Simulation summary

Crystal & Symmetry & Case & expt. & Theory & Remark & Result \\
\hline
CsRb$_{3}$Cd$_{2}$Ge$_{2}$ & Pm & - & - & r2SCAN & - & occupation n_5p per Cs atom 6.0; normalized first moment of the occupied Cs 5p projected density of states about the VBM -10.10 eV; occupation n_4p per Rb atom 6.0; normalized first moment of the occupied Rb 4p projected density of states about the VBM -12.75 eV; occupation n_4d per Cd atom 10; normalized first moment of the occupied Cd 4d projected density of states about the VBM -8.80 eV \\
BaPtSi & P2$_{1}$3 & - & - & r2SCAN & - & average linear thermal expansion coefficient at 100 K 5.8 ppm/°C; average linear thermal expansion coefficient at 200 K 7.9 ppm/°C; average linear thermal expansion coefficient at room temperature 8.6 ppm/°C; average linear thermal expansion coefficient at 400 K 8.9 ppm/°C; average linear thermal expansion coefficient at 500 K 9.0 ppm/°C; average linear thermal expansion coefficient at 700 K 9.2 ppm/°C \\
ErGa3 on Si(001) & - & - & - & r2SCAN & - & interface energy 0.82 J/m² \\
In$_{3}$Ga$_{2}$AlP$_{6}$ & C222 & - & - & r2SCAN+D3(BJ)-ATM & - & hole effective mass (harmonic mean over directions) 0.235 m0 \\
Tl$_{2}$PdCl$_{4}$ & P4/mmm & calculated at 300 K & - & r2SCAN+rVV10 & - & κ$_{L}$,a 0.55 W/(m·K); lattice thermal conductivity κ$_{l}$ in the b direction 0.55 W/(m·K); phonon thermal conductivity parallel to c 0.59 W/(m·K) \\
Sc$_{4}$La & I4/m & - & - & PBEsol & - & polycrystalline P-wave velocity 4.301 km/s; polycrystalline transverse sound velocity 2.289 km/s; elastic-constant Debye temperature T$_{D}$ 258.5 K \\
Sr$_{2}$ZrO$_{2}$S$_{2}$ & I4/mmm & - & - & r2SCAN + spin-orbit coupling & - & valence-band spin-orbit splitting Δ$_{SO}$ 0.10 eV; VB spin splitting 0.00 meV; valence-band spin-splitting coefficient α 0.00 eV Å; split-off gap in the conduction band 0.073 eV; conduction-band spin splitting Δ$_{c}$ 0.00 meV \\
barium triflate (BaC$_{2}$S$_{2}$O$_{6}$F$_{6}$) & C2/c & - & volume = 14.97 Å³/atom (diffraction) & r2SCAN+rVV10 & - & mean atomic volume 13.6 Å³/atom \\
CaAg(SeO$_{4}$)$_{2}$ & C2/m & - & - & r2SCAN & - & principal EFG component V$_{zz}$ at the Se site 0.94 ×10²¹ V/m²; η$_{Q}$(Se) 0.59 \\
Ce3Au3Sb4 & I-43d & - & - & r2SCAN+rVV10 & - & energy above the ground-state hull 0.0 meV atom⁻¹; atomisation energy per atom 4.55 eV per atom; density ρ 9.71 g/cc; formation enthalpy with spin-orbit coupling -0.991 eV per atom \\
C$_{10}$H$_{12}$O$_{4}$N$_{2}$ & P$\bar{1}$ & - & - & r2SCAN+rVV10 & - & stiffness coefficient c$_{44}$ 36.9 GPa; stiffness coefficient c$_{55}$ 7.8 GPa; stiffness coefficient c$_{66}$ 4.9 GPa; stiffness coefficient c$_{14}$ 0.7 GPa; stiffness coefficient c$_{15}$ 0.6 GPa; stiffness coefficient c$_{16}$ -1.2 GPa \\
La$_{4}$BiSb$_{2}$N$_{2}$ & C2/m & - & - & r2SCAN+rVV10 & - & g(E$_{F}$) 0.18 per eV per atom \\
CsLu7S11 & Cmce & - & a = 15.228, b = 13.357, c = 18.777 Å (293 K, diffraction, on the paper's own axes) & PBE+D3 & - & a 15.107 Å; cell parameter along the b axis 13.269 Å; unit cell dimension c 18.653 Å \\
CsAmNb$_{2}$O$_{7}$ & Pmc2$_{1}$ & - & - & r2SCAN & - & electron mass parallel to the b-axis 4.7 m0; electron effective mass along the c axis 5.0 m0 \\
NbOI3 & C2 & - & - & r2SCAN+rVV10 and r2SCAN & - & stiffness coefficient c$_{44}$ 10.6 GPa; stiffness coefficient c$_{55}$ 5.9 GPa; stiffness coefficient c$_{66}$ 8.9 GPa; stiffness coefficient c$_{15}$ 1.7 GPa; stiffness coefficient c$_{25}$ 0.3 GPa; stiffness coefficient c$_{35}$ -0.8 GPa \\
Pd8InBi2 & Immm & - & - & r2SCAN & - & N_4d(E$_{F}$) of Pd in states/(eV·Pd atom) 0.23; N_5s(E$_{F}$) of In in states/(eV·In atom) 0.074; N_5p(E$_{F}$) of In in states/(eV·In atom) 0.28; N_6s(E$_{F}$) of Bi in states/(eV·Bi atom) 0.066; N_6p(E$_{F}$) of Bi in states/(eV·Bi atom) 0.41 \\
CaIn2As2 & R-3m & electrons & - & HSE06 + spin-orbit coupling & - & 300 K Seebeck coefficient when doped to 1e+18 carriers per cubic centimeter -159 μV/K; 300 K Seebeck coefficient when doped to 1e+19 carriers per cubic centimeter -97 μV/K; 300 K Seebeck coefficient when doped to 1e+20 carriers per cubic centimeter -60 μV/K \\
Rb$_{4}$MnBr$_{6}$ & R$\bar{3}$c & - & - & r2SCAN+U+rVV10 & - & occupation n_4p per Rb atom 6.0; normalized first moment of the occupied Rb 4p projected density of states about the VBM -9.47 eV; occupation n_3d per Mn atom 5.2; normalized first moment of the occupied Mn 3d projected density of states about the VBM -3.02 eV; occupation n_4p per Br atom 5.7; normalized first moment of the occupied Br 4p projected density of states about the VBM -1.36 eV \\
CuI$_{3}$ & P$\bar{1}$ & - & - & r2SCAN+rVV10 & - & principal EFG component V$_{zz}$ at the Cu site -8.08 ×10²¹ V/m²; η$_{Q}$(Cu) 0.19; size of the Cu NMR quadrupolar coupling C$_{Q}$ 43.0 MHz; frequency of the uppermost Cu NQR line 21.6 MHz \\
Sr$_{2}$MgPt$_{2}$Al & Ibam & - & - & r2SCAN & - & bulk modulus B$_{0}$ 52 GPa \\
LaY2Cd & P4/mmm & - & - & PET-MAD-S 1.6 (machine-learned potential) & without LO-TO splitting & top zone-centre optical mode 126 cm^-1 \\
ScSnMoO$_{6}$ & P4$_{2}$nm & - & - & r2SCAN+U & - & root-mean-square displacement of oxygen along the c axis at 298 K 0.067 Å; r.m.s. amplitude of thermal vibration of O transverse to the c-axis at T = 298 K 0.077 Å \\
In$_{3}$B$_{5}$N$_{5}$As$_{3}$ & P3m1 & - & - & rev-vdW-DF2 & - & N(E) within ~0.4 eV of E$_{F}$ 0.332 states/eV per atom \\
Cu$_{3}$SbS$_{4}$ & P$\bar{4}$3m & - & - & r2SCAN & - & occupied S 3p band center relative to the Fermi level -4.30 eV \\
BiAlBr6 & P-1 & electrons & - & r2SCAN + spin-orbit coupling & - & 300 K Seebeck coefficient when doped to 1e+18 carriers per cubic centimeter -607 μV/K; 300 K Seebeck coefficient when doped to 1e+19 carriers per cubic centimeter -409 μV/K; 300 K Seebeck coefficient when doped to 1e+20 carriers per cubic centimeter -217 μV/K; 300 K Seebeck coefficient when doped to 1e+21 carriers per cubic centimeter -42 μV/K \\
Cs$_{4}$Ca$_{4}$AsPSb$_{2}$ & Ama2 & - & - & PET-OMat-S+D3(BJ) (machine-learned potential) & - & mean atomic volume 38.5 Å³/atom \\
Cs$_{3}$At$_{2}$Br & P$\bar{3}$m1 & - & - & r2SCAN+rVV10 & - & first-neighbor distance r(Cs–Br) 3.65 Å; first-neighbor distance r(Cs–At) 3.89 Å \\
Mg$_{2}$PdGa$_{8}$ & P4/mmm & - & - & r2SCAN & - & first-neighbor distance r(Pd–Ga) 2.56 Å; first-neighbor distance r(Ga–Ga) 2.81 Å; first-neighbor distance r(Mg–Ga) 2.91 Å \\
Y$_{3}$Rh$_{2}$AuIn$_{3}$ & P$\bar{6}$2m & - & - & r2SCAN & - & stiffness coefficient c$_{11}$ 127 GPa; stiffness coefficient c$_{12}$ 94.4 GPa; stiffness coefficient c$_{13}$ 87.3 GPa; stiffness coefficient c$_{33}$ 117 GPa; stiffness coefficient c$_{44}$ 50.8 GPa \\
barium titanium sulfide (BaTiS$_{3}$) & Pnma & - & BaTiS3 (P63/mmc): volume = 22.92 Å³/atom (diffraction) & r2SCAN & - & mean atomic volume 22.4 Å³/atom \\
a-Si$_{0.85}$Sr$_{0.15}$O$_{0.705}$N$_{0.763}$ & - & - & - & r2SCAN+rVV10 & a learned potential made the glass & electronic contribution to the dielectric constant 3.18; static relative permittivity 8.17 \\
Nb$_{2}$Si$_{3}$C$_{5}$ & P3m1 & - & - & SCAN & - & calculated energy band gap 0.00 eV \\